Calculated properties

Compound, Space group, Case, Theory, Theoretical lowest direct band-gap energy E_dir [eV], experiment
tetragonal BaO2, -, at 10 GPa, LDA, 1.912, -
w-BN, P63mc, -, HSE03, 9.684, "BN (hexagonal (layered), P63/mmc): smallest direct gap = 6.42 eV (film, 300 K, photocurrent excitation spectroscopy)"
MgZn2Se2Te, "P3m1, #156", in the unit cell of CdZn2Se2Te, PBE, 0.754, -
Al4AsSb3, "P-4m2, #115", -, PBE0, 2.188, -
MgCl2, -, "two-dimensional structure, bilayer, parallel stacking, Cl above subsurface Cl", r2SCAN+D4, 6.831, -
AuGaBr4, -, "two-dimensional structure, in the unit cell of AgGaBr4", HSE06, 1.980, -
rock-salt BaS, -, -, HSE06@PBE, 3.157, "smallest direct gap = 3.94 eV (NaCl type, single crystal, 2 K, direct gap at X point)"
rock-salt NaBr, "Fm-3m, #225", "(110) biaxial strain, ε = -0.5%", GW (G0W0 from PBE), 6.622, "unstrained NaBr (rock-salt, Fm-3m): band gap = 7.5 eV (approximate)"
HfTiO4, "I4_1/amd, #141", -, GLLB-SC, 6.120, -
MgCdZn2S4, "P3m1, #156", "biaxially strained by +1.5% in the (0001) plane, cell otherwise fixed", PBEsol, 1.562, -
hexagonal La2O2S, "P-3m1, #164", at 4 GPa, mBJ, 4.226, -
Cs2GeCl6, Fm-3m, -, LDA, 1.973, -